DFT results

According to r²SCAN, trigonal ZrCu2P2 (zirconium copper phosphide) (#164) has an average volume per atom of 15.4 Å3/atom. At the r²SCAN level, MnGaRuO6 (P42nm) shows an average volume per atom of 9.9 Å3/atom. Experimentally, InN (P63mc) at ambient pressure has a band gap of 0.7 eV (photoluminescence). At the GGA-PBE level, w-InN (3 GPa) shows a calculated bandgap energy of 0.00 eV. In experiments on MnSn2 (I4/mcm), the formation enthalpy is -27.4 kJ/mol (tetragonal, 298 K). According to GGA-PBE, tetragonal MnSn2 intermetallic (#140) has a formation energy from the elements of 0.03 eV/atom. Experimentally, K2 O3 Se1 (phase not stated) has a density of 2.851 g/cm³. According to HSE06, trigonal K2 O3 Se1 (#147) has a calculated min. direct gap of 5.99 eV, a calculated band gap in the presence of spin-orbit coupling of 5.76 eV, a ρ of 2.93 g/cm^3 and a formation energy ΔE_cp relative to the most competing phases of -79 meV per atom. At the r2SCAN+U level, orthorhombic Cd1 F2 Mn1 O1 (#63) shows a formation energy from the elements of -2.24 eV/atom. According to r2SCAN, of the electrons alone, at long wavelengths, triclinic HgVO3 (mercury vanadium oxide) (#2) has an optical anisotropy Δn of 0.462 and an optical index n of 2.406. According to mBJ, cristobalite-type BAsO4 (remark: doubtful) has a harmonic mean of the directional hole effective masses of 2.857 m_0. At the r2SCAN+rVV10 level, K2Na2CdP2 (R-3m) (element: K) shows a vdW-corrected r2SCAN ω_min over optical modes at Γ and cell-doubling modes of 4 cm⁻¹. At the PBEsol+U+V level, monoclinic Fe1 O7 S2 (#5) shows a PBEsol+U+V d-orbital weight at the VBM of 8 %, a mean linear-response U of 8.23 eV and a mean linear-response V (metal–ligand) of 1.40 eV. According to PET-OMat, harmonic (on a structure that the potential relaxed and DFT didn't), hexagonal LaCo2H6 (lanthanum cobalt hydride) (#191) (element: H) has a wavenumber of the lowest-lying q = 0 optical phonon computed with an ML potential (negative for an unstable mode) of 128 cm⁻¹, a highest zone-centre mode wavenumber from an ML force field neglecting LO/TO splitting of 1415 cm⁻¹, a lowest cell-doubling zone-boundary phonon frequency (MLIP, imaginary modes shown as negative) of 92 cm⁻¹, a largest imaginary phonon frequency from a machine-learning potential (given as negative, 0 if none) of 0 cm⁻¹, a maximum phonon frequency (machine-learning potential) of 1415 cm⁻¹ and a MLIP-predicted mean phonon wavenumber of 789 cm⁻¹. At the r²SCAN level, tetragonal LaCuSn3 intermetallic (#107) shows a ρ of 7.37 g/cm^3, a formation energy ΔE_cp relative to the most competing phases of 125 meV per atom, a cohesive energy per atom of 3.88 eV/atom and a DOS at the Fermi level of 0.40 per eV per atom. At the GGA-PBE level, hexagonal C1 O2 (#180) shows a frequency of the lowest Γ-point optical mode (negative values denote imaginary frequencies) of -237.6 cm⁻¹. At the HSE06 level, hexagonal Li2SrCu2P2 (lithium strontium copper phosphide) (#194) shows a formation energy from the elements of -0.77 eV/atom. In experiments on B2 O3 (P3121), the volume is 9.05 Å³/atom (diffraction). At the r²SCAN level, cubic B2 O3 (#199) shows an average volume per atom of 43.8 Å3/atom. According to HSE06, rhombohedral HgPtF6 (mercury platinum fluoride) (#148) has a calculated min. direct gap of 3.33 eV. At the r²SCAN level, rhombohedral P1 S25 Tl1 Zn25 (#146) shows a formation energy from the elements of -0.92 eV/atom. According to optB86b-vdW, monoclinic Br1 H3 Li1 N1 (#4) has an area-normalized exfoliation energy of 19.4 meV Å⁻². At the GGA-PBE level, tetragonal B2 Sb1 Ta2 (#127) shows a ρ of 12.48 g/cm^3, a formation energy ΔE_cp relative to the most competing phases of 789 meV per atom, a cohesive energy per atom of 6.16 eV/atom and a DOS at the Fermi level of 0.71 per eV per atom. At the r2SCAN+U level, monoclinic Li3Fe2O5 (lithium iron oxide) (#12) shows a site magnetic moment (max.) of 3.94 μB, a magnetization of 0.00 T and a ferromagnetic stabilization energy relative to the lowest competing magnetic order of -12 meV per magnetic atom. According to PBE+D3(BJ), a sheet of Hf3TiSSe7 (Cm) (1 layer) (remark: doubtful) has an energy of cleavage of 0.47 J/m2. At the GGA-PBE level, YHfC2 (R-3m) shows a magnetization M of 0.00 μB/atom. At the r2SCAN+U level, triclinic Fe1 Na2 O6 P1 (#2) shows a ρ of 3.31 g/cm^3 and a formation energy ΔE_cp relative to the most competing phases of 125 meV per atom. At the r²SCAN level, LaPt2Hg2 (I4/mmm) shows a ρ of 13.77 g/cm^3, a formation energy ΔE_cp relative to the most competing phases of 84 meV per atom, a cohesive energy per atom of 3.89 eV/atom and a DOS at the Fermi level of 0.49 per eV per atom.